SevenNet-l3i5 (machine-learned potential) predicts that Ag₃CuAl₆ in No. 164 has a lowest zone-centre optic mode frequency (negative when imaginary) of 25.34 cm⁻¹.
HISS predicts that AlCoRhNi in No. 47 (remark: doubtful: it relaxed to a cell whose proportions differ from the given one's by over 8%) has a lowest zone-centre optic mode frequency (negative when imaginary) of 156.2 cm⁻¹.
DFT-PBEsol gives ordered MgS₀.₂₅Se₀.₇₅ in No. 221 (-1% uniaxial strain parallel to [001]) a lowest zone-centre optic mode frequency (negative when imaginary) of 78.31 cm⁻¹, an average high-frequency dielectric constant of 6.387 and an orientationally averaged refractive index in the long-wavelength limit of 2.527.
PET-OMAD-S (machine-learned potential) predicts that ordered MgS₀.₅Te₀.₅ in No. 156 ((0001) plane strained biaxially by +2.25%) has a lowest zone-centre optic mode frequency (negative when imaginary) of 61.97 cm⁻¹.
BLYP+U gives AlVO₄ in No. 216 ((001) plane strained biaxially by +2%, remaining dimensions unchanged) a lowest zone-centre optic mode frequency (negative when imaginary) of 107.1 cm⁻¹.
DFT-r2SCAN predicts that Ba₂LaNbO₆ in No. 148 ((0001) plane strained biaxially by +1.6%, remaining dimensions unchanged) has a lowest zone-centre optic mode frequency (negative when imaginary) of 52.71 cm⁻¹, an average high-frequency dielectric constant of 4.470, an orientationally averaged refractive index in the long-wavelength limit of 2.114 and a birefringence Δn (ne − no) of -0.022.
SevenNet-0 (machine-learned potential) predicts that PbZnTe₂ in No. 166 has a lowest zone-centre optic mode frequency (negative when imaginary) of -32.85 cm⁻¹.
r²SCAN+D3(BJ) gives chalcopyrite AgAlS₂ a lowest zone-centre optic mode frequency (negative when imaginary) of 34.30 cm⁻¹, an average high-frequency dielectric constant of 5.296, an orientationally averaged refractive index in the long-wavelength limit of 2.301 and a birefringence Δn (ne − no) of -0.079. As measured, it has a refractive index of 2.3 (chalcopyrite).
rev-vdW-DF2 predicts that B1 InSe (+3% uniaxial strain parallel to [001]) has a lowest zone-centre optic mode frequency (negative when imaginary) of 52.13 cm⁻¹.
PET-MAD-S 1.6 (machine-learned potential) gives Ga₂At₃ in No. 141 ((110) plane strained biaxially by +1.5%) a lowest zone-centre optic mode frequency (negative when imaginary) of -42.39 cm⁻¹.
DFT-PBEsol predicts that Fe₅SiAs in No. 123 ((001) plane strained biaxially by -2%) has a lowest zone-centre optic mode frequency (negative when imaginary) of 117.6 cm⁻¹.
SevenNet-0 (machine-learned potential) gives Ag3Te2 in P4mm a lowest zone-centre optic mode frequency (negative when imaginary) of 32.66 cm⁻¹.
PET-OMat-S (machine-learned potential) gives Pd2In3 in P-3m1 (-1% uniaxial strain along [11-20]) a lowest zone-centre optic mode frequency (negative when imaginary) of 76.99 cm⁻¹.
DFT-PBEsol predicts that Na₂PdO₃ in No. 12 has a lowest zone-centre optic mode frequency (negative when imaginary) of 131.5 cm⁻¹, an average high-frequency dielectric constant of 6.174 and an orientationally averaged refractive index in the long-wavelength limit of 2.485.
PET-OMat-S (machine-learned potential) gives Ba4ZnCd in Cmmm (-4.5% biaxial strain in the (001) plane) a lowest zone-centre optic mode frequency (negative when imaginary) of 27.92 cm⁻¹.
DFT-HSE06 predicts that Sc₂MoS in No. 166 has a lowest zone-centre optic mode frequency (negative when imaginary) of 127.2 cm⁻¹.
SevenNet-l3i5 (machine-learned potential) predicts that Sr3Fe2O5 in Immm (at 2 GPa) has a lowest zone-centre optic mode frequency (negative when imaginary) of 65.46 cm⁻¹.
DFT-HSE06 gives TiWN in No. 129 a lowest zone-centre optic mode frequency (negative when imaginary) of 140.2 cm⁻¹.
DFT-r2SCAN gives Cs₂YbCl₄ in No. 139 (pressurized to 3 GPa) a lowest zone-centre optic mode frequency (negative when imaginary) of 46.06 cm⁻¹.
DFT-r2SCAN predicts that MgCd₂HgS₄ in No. 121 has a lowest zone-centre optic mode frequency (negative when imaginary) of 41.86 cm⁻¹ and a lattice contribution to the thermal conductivity normal to the c axis at 300 K of 2.739 W m⁻¹ K⁻¹.
DFT-PBEsol gives Ba₂ScO₃ in No. 71 (uniaxial ε_[001] = +1.5%, ε⊥ = 0) a lowest zone-centre optic mode frequency (negative when imaginary) of 80.12 cm⁻¹.
DFT-PBEsol gives Rb2PBr5 in I4mm a lowest zone-centre optic mode frequency (negative when imaginary) of 25.04 cm⁻¹, an average high-frequency dielectric constant of 3.667, an orientationally averaged refractive index in the long-wavelength limit of 1.915 and a birefringence Δn (ne − no) of -0.233.
DFT-PBEsol predicts that KAs₄O₆Br in No. 191 has a lowest zone-centre optic mode frequency (negative when imaginary) of 26.49 cm⁻¹.
PET-MAD-S 1.6 (machine-learned potential) predicts that Be₂Cd₃SeS₄ in No. 8 has a lowest zone-centre optic mode frequency (negative when imaginary) of 41.81 cm⁻¹.
DFT (LDA) predicts that CaO ((111) plane strained biaxially by +1.6%) has a lowest zone-centre optic mode frequency (negative when imaginary) of 273.1 cm⁻¹, an average high-frequency dielectric constant of 3.865, an orientationally averaged refractive index in the long-wavelength limit of 1.966 and a birefringence Δn (ne − no) of -0.011. Experimentally, unstrained CaO (Fm-3m) has an electronic permittivity of 3.27. Experimentally, unstrained CaO (cubic, Fm-3m) has a refractive index of 1.83 (at 589 nm, light microscopy).
PET-OMat-S (machine-learned potential) predicts that Tl₂FeSe₂ in No. 72 (remark: not the ground state) has a lowest zone-centre optic mode frequency (negative when imaginary) of 24.71 cm⁻¹.
PET-MAD-S 1.6 (machine-learned potential) predicts that Cs₅AgCl₄ in No. 139 (-1.6% uniaxial strain parallel to [001]) has a lowest zone-centre optic mode frequency (negative when imaginary) of 15.63 cm⁻¹.
DFT (LDA) gives CsCl-type RhIn in Pm-3m (+0.8% biaxial strain in the (110) plane) a lowest zone-centre optic mode frequency (negative when imaginary) of 171.3 cm⁻¹.
DFT-PBEsol gives CuBSSe in No. 24 a lowest zone-centre optic mode frequency (negative when imaginary) of 70.08 cm⁻¹, an average high-frequency dielectric constant of 9.392, an average lattice thermal conductivity at 300 K of 7.074 W m⁻¹ K⁻¹, an orientation-averaged phonon thermal conductivity at 300 K for isotopically pure material of 7.258 W m⁻¹ K⁻¹ and an orientationally averaged refractive index in the long-wavelength limit of 3.065.
DFT-PBEsol gives CaGe₄O₉ in No. 5 ((010) plane strained biaxially by -1%) a lowest zone-centre optic mode frequency (negative when imaginary) of 96.43 cm⁻¹, an average high-frequency dielectric constant of 3.583 and an orientationally averaged refractive index in the long-wavelength limit of 1.893.
DFT-HSE06 gives LaAl₂Si₂ in No. 164 a lowest zone-centre optic mode frequency (negative when imaginary) of 136.5 cm⁻¹.
DFT-PBEsol predicts that ZrIrAgAl in No. 216 has a lowest zone-centre optic mode frequency (negative when imaginary) of 77.15 cm⁻¹.